Computed values

Compound & Space group & Case & measured & Functional & Atomic volume [Å³/atom] \\
\hline
Pb3CdSSe3 & P4mm & -0.5% biaxial strain in the (001) plane & - & WC & 26.6 \\
lithium lanthanum telluride (LiLa$_4$Te$_5$) & I4 & - & - & r²SCAN+rVV10 & 32.9 \\
NbReSTe3 & #156 & - & - & optPBE-vdW & 25.1 \\
Mo-Ni-Pd compound MoNi$_2$Pd$_6$ & C2/m & - & - & r²SCAN & 14.0 \\
calcium copper zinc phosphide (Ca$_3$Cu$_2$Zn$_2$P$_4$) & P-3m1 & - & volume 18.71 Å³/atom (diffraction) & r²SCAN+SOC & 18.6 \\
indium aluminum telluride (InAlTe$_3$) & Cc & - & - & LDA & 32.1 \\
γ-Sb$_2$O$_3$ & - & - & Sb2O3 (Fd-3m): volume 17.34 Å³/atom (diffraction) & r²SCAN & 17.4 \\
Na3ScBr6 & P-31c & - & volume 29.78 Å³/atom (diffraction) & r²SCAN & 30.0 \\